When PtAg (P-3m1, No. 164) is calculated with PET-OMAD-S (machine-learned potential), the elastic constant C44 is 36.50 GPa, the Poisson's ratio (Hill average) is 0.350, the longitudinal speed of sound in a polycrystal is 4.039 km/s, the transverse speed of sound in a polycrystal is 1.938 km/s and the elastic Debye temperature is 259.4 K.
In experiments on Mo (Im-3m), the C44 is 108.9 GPa (bcc, 298 K), the Poisson's ratio is 0.32, the longitudinal speed of sound is 6250 m/s (298 K), the transverse speed of sound is 3505 m/s (293 K) and the Debye temperature is 450 K (compiled low-temperature limit). We ran PBEsol on Mo (molybdenum) and found that its elastic constant C44 is 106.1 GPa, its Poisson's ratio (Hill average) is 0.306, its longitudinal speed of sound in a polycrystal is 6.566 km/s, its transverse speed of sound in a polycrystal is 3.469 km/s and its elastic Debye temperature is 465.2 K.
When GaPdLi2 (F-43m, No. 216) is calculated with PBEsol, the elastic constant C44 is 57.52 GPa and the Poisson's ratio (Hill average) is 0.320.
We ran PBE on ZnLa (Pm-3m, No. 221) and found that its elastic constant C44 is 34.13 GPa, its Poisson's ratio (Hill average) is 0.271, its longitudinal speed of sound in a polycrystal is 3.572 km/s, its transverse speed of sound in a polycrystal is 2.001 km/s and its elastic Debye temperature is 221.7 K.
Experimentally, MgF2 (P42/mnm) has a C44 of 55.2 GPa (single crystal, 298 K, ultrasonic pulse), a Poisson's ratio of 0.269, a longitudinal speed of sound of 7.4 km/s (rutile, polycrystal), a transverse speed of sound of 4.164 km/s (rutile, polycrystal, 298 K, ultrasonic pulse) and a Debye temperature of 626 K (single crystal, 173 K, from elastic constants). We ran PBEsol on rutile magnesium difluoride (P42/mnm, No. 136) and found that its elastic constant C44 is 52.93 GPa, its Poisson's ratio (Hill average) is 0.282, its longitudinal speed of sound in a polycrystal is 7.335 km/s, its transverse speed of sound in a polycrystal is 4.041 km/s and its elastic Debye temperature is 604.9 K.
In experiments on Rh (Fm-3m) at ambient pressure, the C44 is 184.1 GPa (single crystal, 300 K), the transverse speed of sound is 3470 m/s and the Debye temperature is 500 K (calorimetric, low-temperature heat capacity). In experiments on Rh (fcc, Fm-3m) at ambient pressure, the Poisson's ratio is 0.26 and the longitudinal speed of sound is 6190 m/s (293 K). We ran PBEsol on Rh (metallic rhodium) (at 20 GPa) and found that its elastic constant C44 is 264.5 GPa, its Poisson's ratio (Hill average) is 0.271, its longitudinal speed of sound in a polycrystal is 7.132 km/s, its transverse speed of sound in a polycrystal is 3.995 km/s and its elastic Debye temperature is 566.4 K.
We ran PET-OMAD-S (machine-learned potential) on AgBiTe2 (silver bismuth ditelluride) (R-3m, No. 166) and found that its elastic constant C44 is 26.49 GPa, its Poisson's ratio (Hill average) is 0.339, its longitudinal speed of sound in a polycrystal is 2.973 km/s, its transverse speed of sound in a polycrystal is 1.467 km/s and its elastic Debye temperature is 161.2 K.
When TlGaSe2 (thallium gallium selenide) (I4/mcm, No. 140) is calculated with PBEsol, the elastic constant C44 is 14.86 GPa, the highest zone-centre vibration of the computed cell is 267.4 cm⁻¹, the Poisson's ratio (Hill average) is 0.287, the longitudinal speed of sound in a polycrystal is 2.778 km/s, the transverse speed of sound in a polycrystal is 1.518 km/s and the elastic Debye temperature is 171.7 K.
When TaAs (tantalum monoarsenide) (Fdd2, No. 43) is calculated with PET-OMAD-S (machine-learned potential), the elastic constant C44 is 90.99 GPa, the highest zone-centre vibration of the computed cell is 276.4 cm⁻¹, the Poisson's ratio (Hill average) is 0.282, the longitudinal speed of sound in a polycrystal is 4.919 km/s, the transverse speed of sound in a polycrystal is 2.712 km/s and the elastic Debye temperature is 349.4 K.
Measurements on HgS (cinnabar, P3121) find a longitudinal speed of sound of 2.4 km/s and a transverse speed of sound of 1.27 km/s. Measurements on HgS (phase not stated) find a Debye temperature of 152 K (calorimetric, extrapolated to 0 K). We ran PET-OMAD-S (machine-learned potential) on wurtzite mercury(II) sulfide (P63mc, No. 186) and found that its elastic constant C44 is 11.19 GPa, its Poisson's ratio (Hill average) is 0.394, its longitudinal speed of sound in a polycrystal is 3.156 km/s, its transverse speed of sound in a polycrystal is 1.320 km/s and its elastic Debye temperature is 151.4 K.
We ran PET-MAD-S 1.6 (machine-learned potential) on NbTa2N3 (P-6m2, No. 187) and found that its elastic constant C44 is 209.8 GPa, its Poisson's ratio (Hill average) is 0.184, its longitudinal speed of sound in a polycrystal is 6.688 km/s, its transverse speed of sound in a polycrystal is 4.162 km/s and its elastic Debye temperature is 618.1 K.
We ran MACE-MPA-0 (machine-learned potential) on ordered Sc0.5In0.5N (P-4m2, No. 115) and found that its elastic constant C44 is 48.39 GPa, its Poisson's ratio (Hill average) is 0.343, its longitudinal speed of sound in a polycrystal is 5.869 km/s, its transverse speed of sound in a polycrystal is 2.872 km/s and its elastic Debye temperature is 386.1 K.
When Ni2LaSi2 (I4/mmm, No. 139) is calculated with PET-OMAD-S (machine-learned potential), the elastic constant C44 is 82.03 GPa, the Poisson's ratio (Hill average) is 0.289, the longitudinal speed of sound in a polycrystal is 5.461 km/s, the transverse speed of sound in a polycrystal is 2.976 km/s and the elastic Debye temperature is 393.6 K.
When O3-RhNaO2 (R-3m, No. 166) is calculated with PBEsol, the elastic constant C44 is 57.39 GPa, the Poisson's ratio (Hill average) is 0.270, the longitudinal speed of sound in a polycrystal is 6.038 km/s, the transverse speed of sound in a polycrystal is 3.388 km/s and the elastic Debye temperature is 509.1 K.
When RbS2 (I4/mmm, No. 139) is calculated with PBE+D3, the elastic constant C44 is -9.10 GPa.
We ran PET-OMAD-S (machine-learned potential) on delafossite CuYO2 (R-3m, No. 166) and found that its elastic constant C44 is 36.25 GPa and its Poisson's ratio (Hill average) is 0.309.
When GaAl2P2As (I-4m2, No. 119) is calculated with GFN1-xTB (tight binding), the elastic constant C44 is 45.72 GPa, the Poisson's ratio (Hill average) is 0.281, the Vickers hardness (empirical estimate) is 5.298 GPa, the longitudinal speed of sound in a polycrystal is 5.896 km/s, the transverse speed of sound in a polycrystal is 3.257 km/s and the elastic Debye temperature is 386.7 K.
When ZnCS3 (R-3c) is calculated with MACE-MPA-0+D3(BJ) (machine-learned potential), the elastic constant C44 is 20.35 GPa, the Poisson's ratio (Hill average) is 0.350, the longitudinal speed of sound in a polycrystal is 5.399 km/s, the transverse speed of sound in a polycrystal is 2.591 km/s and the elastic Debye temperature is 338.1 K.
When TaVC (P3m1) is calculated with PET-OMat-S (machine-learned potential), the elastic constant C44 is 72.58 GPa, the Poisson's ratio (Hill average) is 0.312, the longitudinal speed of sound in a polycrystal is 5.662 km/s, the transverse speed of sound in a polycrystal is 2.959 km/s and the elastic Debye temperature is 425.0 K.
Experimentally, LaH2 (Fm-3m) has a Debye temperature of 348 K (calorimetric, low-temperature heat capacity). We ran PBEsol on cubic lanthanum dihydride and found that its elastic constant C44 is 47.78 GPa, its Poisson's ratio (Hill average) is 0.289, its longitudinal speed of sound in a polycrystal is 4.552 km/s, its transverse speed of sound in a polycrystal is 2.481 km/s and its elastic Debye temperature is 337.3 K.
We ran PBEsol on ordered ZnTe0.75Se0.25 (P-43m, No. 215) and found that its elastic constant C44 is 33.27 GPa, its Poisson's ratio (Hill average) is 0.299, its longitudinal speed of sound in a polycrystal is 3.899 km/s, its transverse speed of sound in a polycrystal is 2.086 km/s and its elastic Debye temperature is 232.6 K.
We ran PBEsol on Al2NP (P3m1) and found that its elastic constant C44 is 48.98 GPa, its Poisson's ratio (Hill average) is 0.295, its Vickers hardness (empirical estimate) is 8.367 GPa, its longitudinal speed of sound in a polycrystal is 8.327 km/s, its transverse speed of sound in a polycrystal is 4.490 km/s and its elastic Debye temperature is 605.8 K.
When TiNbCN (alloy, Fm-3m) is measured, the Poisson's ratio is 0.22 (sound velocity). When TiNbCN (P4/mmm) is calculated with MACE-MPA-0 (machine-learned potential), the elastic constant C44 is 139.1 GPa, the Poisson's ratio (Hill average) is 0.253, the longitudinal speed of sound in a polycrystal is 8.930 km/s, the transverse speed of sound in a polycrystal is 5.133 km/s and the elastic Debye temperature is 775.9 K.
We ran LDA on In2IrLi (Fm-3m, No. 225) and found that its elastic constant C44 is 80.78 GPa, its Poisson's ratio (Hill average) is 0.346, its longitudinal speed of sound in a polycrystal is 4.165 km/s, its transverse speed of sound in a polycrystal is 2.023 km/s and its elastic Debye temperature is 267.9 K.
We ran MACE-MPA-0 (machine-learned potential) on PtRhCu2 (I-4m2) and found that its elastic constant C44 is 88.81 GPa, its Poisson's ratio (Hill average) is 0.344, its longitudinal speed of sound in a polycrystal is 4.459 km/s, its transverse speed of sound in a polycrystal is 2.174 km/s and its elastic Debye temperature is 305.2 K.
We ran PET-OMAD-S (machine-learned potential) on MgSiSe3 (R-3, No. 148) and found that its elastic constant C44 is 26.50 GPa, its Poisson's ratio (Hill average) is 0.298, its longitudinal speed of sound in a polycrystal is 4.875 km/s, its transverse speed of sound in a polycrystal is 2.614 km/s and its elastic Debye temperature is 315.3 K.
When ReTi (Pm-3m, No. 221) is calculated with PBEsol, the elastic constant C44 is 76.49 GPa, the Poisson's ratio (Hill average) is 0.345, the longitudinal speed of sound in a polycrystal is 5.248 km/s, the transverse speed of sound in a polycrystal is 2.550 km/s and the elastic Debye temperature is 348.8 K.
When InVNAs (R3m) is calculated with PET-OMat-S (machine-learned potential), the elastic constant C44 is 1.05 GPa and the Poisson's ratio (Hill average) is 0.400.
In the lab, ScAl3 (Pm-3m) shows a Poisson's ratio of 0.22 (L1_2, 298 K). When L12 scandium trialuminide is calculated with PBEsol, the elastic constant C44 is 75.77 GPa, the Poisson's ratio (Hill average) is 0.184, the longitudinal speed of sound in a polycrystal is 7.831 km/s, the transverse speed of sound in a polycrystal is 4.871 km/s and the elastic Debye temperature is 623.0 K.
We ran PBEsol on Al3Cu (Pm-3m, No. 221) and found that its elastic constant C44 is 30.67 GPa, its Poisson's ratio (Hill average) is 0.326, its longitudinal speed of sound in a polycrystal is 6.145 km/s, its transverse speed of sound in a polycrystal is 3.122 km/s and its elastic Debye temperature is 424.7 K.
Experimentally, InP (F-43m) at ambient pressure has a C44 of 46 GPa (single crystal, 298 K) and a longitudinal speed of sound of 5.16 km/s. Experimentally, InP (zincblende, F-43m) has a Poisson's ratio of 0.369 (300 K, stress and strain within {111} plane; derived from measured elastic constants, ultrasonic wave velocity). Experimentally, InP (zincblende, F-43m) at ambient pressure has a transverse speed of sound of 3.103 km/s (300 K, one of two shear modes) and a Debye temperature of 321 K (300 K). When InP (indium monophosphide) (at 2 GPa) is calculated with LDA, the elastic constant C44 is 45.76 GPa, the Poisson's ratio (Hill average) is 0.316, the longitudinal speed of sound in a polycrystal is 4.991 km/s, the transverse speed of sound in a polycrystal is 2.591 km/s and the elastic Debye temperature is 298.7 K.
We ran PBEsol on AlIn2NAs2 (I-4m2, No. 119) and found that its elastic constant C44 is 42.43 GPa, its Poisson's ratio (Hill average) is 0.314, its Vickers hardness (empirical estimate) is 5.085 GPa, its longitudinal speed of sound in a polycrystal is 4.804 km/s, its transverse speed of sound in a polycrystal is 2.504 km/s and its elastic Debye temperature is 299.2 K.